DFT results

Compound; Symmetry; expt.; Method; Result
Ag3VO4; I-42m; Ag3VO4 (C2/c): highest zone-centre phonon = 822 cm⁻¹ (powder, 295 K, Raman spectroscopy); HSE06 hybrid DFT; "highest Γ-point phonon frequency without LO–TO splitting (HSE06) 836 cm^-1; IR intensity of the strongest mode (HSE06) 3308 km/mol per formula unit; ΣI_IR/V (all modes, HSE06) 45.51 km/mol per Å³; relative contribution of the most intense peak to the total infrared intensity at the HSE06 level 58 %; position of the strongest IR peak (HSE06) 744 cm^-1"
La2NiO6Ti; P21/c, No. 14; -; HSE06 hybrid DFT; "highest Γ-point phonon frequency without LO–TO splitting (HSE06) 724 cm^-1; absolute Raman efficiency of the dominant line above 50 cm⁻¹ at the HSE06 level 118.1 10⁻⁹ per cm and steradian; total Raman dS/dΩ (HSE06, non-LO modes with ω > 50 cm⁻¹) 631.9 10⁻⁹ per cm and steradian; area of the dominant Raman line normalised to that of the whole spectrum, from the HSE06 hybrid functional 19 %; position of the strongest Raman peak (HSE06) 724 cm^-1"
Cu2Al2Te3Se; C2; -; HSE06 hybrid DFT; "highest Γ-point phonon frequency without LO–TO splitting (HSE06) 345 cm^-1; IR intensity of the strongest mode (HSE06) 455 km/mol per formula unit; ΣI_IR/V (all modes, HSE06) 8.31 km/mol per Å³; relative contribution of the most intense peak to the total infrared intensity at the HSE06 level 26 %"
rock salt barium telluride; -; -; HSE06 hybrid DFT; "highest Γ-point phonon frequency without LO–TO splitting (HSE06) 92 cm^-1; IR intensity of the strongest mode (HSE06) 281 km/mol per formula unit; ΣI_IR/V (all modes, HSE06) 3.21 km/mol per Å³; relative contribution of the most intense peak to the total infrared intensity at the HSE06 level 100 %; position of the strongest IR peak (HSE06) 92 cm^-1"